Computed values

| Crystal | Space group | System | measured | Functional | Remark | Result |
|---|---|---|---|---|---|---|
| Au2MgScSi2 | #187 | (10-10) facet, terminated by Mg (out of ScMg) over 2 Au and, on the other side, terminated by Sc (out of ScMg) over 2 Si | - | DFT-r2SCAN | - | average surface energy 1.32 J m-2; mean surface stress (f_xx + f_yy)/2 (tension positive) -0.8 N/m |
| Bi3Sr | #221 | - | - | DFT-r2SCAN | - | phonon cutoff energy 14 meV |
| Ge2Pd3RuSi2 | #99 | (001) in-plane biaxial strain of +1.5% | - | DFT-r2SCAN | - | atomic volume 15 Å³/atom |
| CoLa4Mg3 | #123 | - | - | DFT-r2SCAN | - | ΔE_f -0.1 eV atom⁻¹ |
| CuGeMn2Sn | #51 | - | - | DFT-r2SCAN | - | bulk modulus B_0 84 GPa |
| AsPd2 | #36 | - | - | DFT-r2SCAN | - | elastic stiffness constant C44 31.8 GPa; elastic stiffness constant C55 55.0 GPa; elastic stiffness constant C66 24.3 GPa |
| wurtz-stannite Ag2CdGeS4 | - | fluorine on the sulfur site (F_S), Wyckoff position 2a at (0, 0.38, 0.87), chemical potentials most favourable to the defect | - | r2SCAN with HSE06 band edges | - | formation energy in the +1 charge state with the Fermi level at the valence band maximum -0.01 eV; formation energy in the -1 charge state with the Fermi level at the valence band maximum 2.63 eV |
| Ir7Ni | #225 | zinc on the nickel site (Zn_Ni), site fraction 1/4 | - | MACE-MPA-0 (machine-learned potential) | - | substitution energy E_sub -0.3 eV |
| B3 beryllium telluride | - | applied [110]–[001] shear of +2.25% | BeTe (F-43m): highest zone-centre phonon 461 cm⁻¹ (film, Raman scattering) | DFT-r2SCAN | without LO-TO splitting | highest Γ-point phonon frequency 464 cm⁻¹ |
| Na6S4Zn | #186 | - | - | DFT-HSE06 | - | ε_∞ 3.56; refractive index 1.89; Δn 0.018; reflectivity below the band gap 0.094; clamped-ion polarisability 25.8 Å³ per formula unit |
| BaRh5As2 | Immm | - | - | DFT-r2SCAN | - | absolute value of eQV_zz/h at the arsenic nucleus 73.0 MHz; position of the highest-frequency peak in the arsenic NQR spectrum 36.8 MHz |
| CoPd8Sc2Zr | #123 | - | - | DFT-r2SCAN | the magnetic order is undecided | net spin moment 0.2 μ_B/atom |
| NaSi2W | #129 | - | - | DFT-r2SCAN | - | atomic volume 18 Å³/atom |
| AgAsSe2 | #156 | - | - | r2SCAN+rVV10 | - | energy above the hull (EAH) 120 meV atom⁻¹; cohesive energy (E_coh) 2.93 eV atom⁻¹; density 5.33 g cm⁻³ |
| CoMgO6Te | #163 | at T = 600 K | - | r2SCAN+U | - | ω at 50% κ_ph accumulation (100 nm grains) 101 cm⁻¹; ω at 90% κ_ph accumulation (100 nm grains) 271 cm⁻¹ |
| M-type hexaferrite BaFe12O19 | - | - | - | HSEsol | - | calculated E_g 2.6 eV |
| Ga2NiSe4 | #164 | - | - | r2SCAN+rVV10 | - | calculated E_g (1L) 1.19 eV; calculated monolayer direct band gap 1.28 eV |
| KGdMo2O8 | P-1 | (001) surface, ending in K over O | - | DFT-r2SCAN | - | out-of-plane displacement of outer potassium atoms (positive away from the slab centre) -0.18 Å |
| lithium bicarbonate | #2 | - | - | r2SCAN+rVV10 | - | hydrogen 1s occupation number per atom 0.4; occupied H 1s band centre relative to the VBM -8.50 eV; carbon 2p occupation number per atom 1.4; occupied C 2p band centre relative to the VBM -6.01 eV; oxygen 2p occupation number per atom 4.8; occupied O 2p band centre relative to the VBM -3.39 eV |
| NbRuSb half-Heusler | - | - | - | DFT-r2SCAN | - | peak electromechanical coupling k² of the shear thickness mode 8.9 %; maximum e_31,f 1.82 C/m²; maximum thin-film energy harvesting figure of merit 10.3 GPa |
| neodymium gallium borate | #155 | oxygen-site vacancy (V_O), 18f site, fractional coordinates 0.03, 0.22, 0.19 | - | DD-RSH-CAM | 4f levels left out | (+2/0) level relative to the valence band maximum 5.38 eV; (+2/0) level's depth below the conduction band minimum 3.15 eV; (0/-2) level relative to the valence band maximum 6.74 eV; (0/-2) level's depth below the conduction band minimum 1.80 eV |
| barium monofluorophosphate | #14 | - | - | DFT-r2SCAN | - | energy above the hull (EAH) 0.0 meV atom⁻¹; cohesive energy (E_coh) 5.59 eV atom⁻¹; density 4.34 g cm⁻³ |
| AgIn4Pt2 | #166 | - | - | DFT-r2SCAN | - | indium 5p occupation number per atom 1.9; band center ε_5p − E_F of occupied In states -3.41 eV |
| non-crystalline Zr0.5Ti0.3La0.2O1.9 | - | - | - | r2SCAN+rVV10 | a learned potential made the glass | isochoric specific heat capacity from harmonic phonons at 500 K 0.549 J/g·K; isochoric specific heat capacity from harmonic phonons at 600 K 0.567 J/g·K |
| Ag2F2O6Se2Zr | #64 | oxygen-site vacancy (V_O), 16g site at (0.18, 0.07, 0.49) | - | DFT-HSE06 | further charges may be stable | (+2/+1) level relative to the valence band maximum 0.76 eV; (+2/+1) level's depth below the conduction band minimum 3.00 eV; (+1/0) level relative to the valence band maximum 1.67 eV; (+1/0) level's depth below the conduction band minimum 2.09 eV |
| double perovskite Cs2F6NaSc | - | - | - | DD-r2SCANH with spin-orbit coupling | - | energy by which the lowest direct gap exceeds the band gap with the DD-r2SCANH functional 0.00 eV |
| Fe4Si2Zr | #58 | - | - | DFT-r2SCAN | - | net spin moment 1.3 μ_B/atom |
| IrLa7O12 | #148 | - | - | DFT-HSE06 | - | atomic volume 17 Å³/atom |
| AsBiO3 | #14 | - | - | r2SCAN+rVV10 | - | rms atomic displacement of bismuth per Cartesian direction at 298 K 0.098 Å; rms atomic displacement of arsenic per Cartesian direction at 298 K 0.092 Å; rms atomic displacement of oxygen per Cartesian direction at 298 K 0.118 Å |
| AlGaN2 (10-10) contacted by VPt | - | - | - | DFT-r2SCAN | - | interfacial energy γ 1.54 J m-2 |
| Ca2LaP2 | R-3m | - | - | r2SCAN+D3(BJ) | - | lowest optical phonon frequency at Γ (imaginary shown as negative) 99.40 cm⁻¹ |
| AgBaGa3 | #42 | - | - | HISS | - | calculated E_g 0.0 eV |